Calculated properties

compound  space group  case  theory  remark  result  lab value
tetragonal Ag$_2$BaSe$_2$  No. 141  -  r2SCAN+rVV10  -  mean electron mass 0.43 m_e  -
Pd  -  under an applied pressure of 4 GPa  AM05  -  volume 14.3 Å³/atom  Pd (Fm-3m) at ambient pressure: volume 14.71 Å³/atom (diffraction)
trigonal Ga$_2$Tc$_3$Zr  No. 164  -  DFT-r2SCAN  -  net moment 0.35 μB/atom  -
SnS grown at 400 °C (anion share 1) with Tl at a doping level of 10^18.75 cm⁻³  -  -  VASP (PBEsol with hybrid band edges)  in holes, at the solubility limit  log10 of the doping limit per cm³ 20.21  -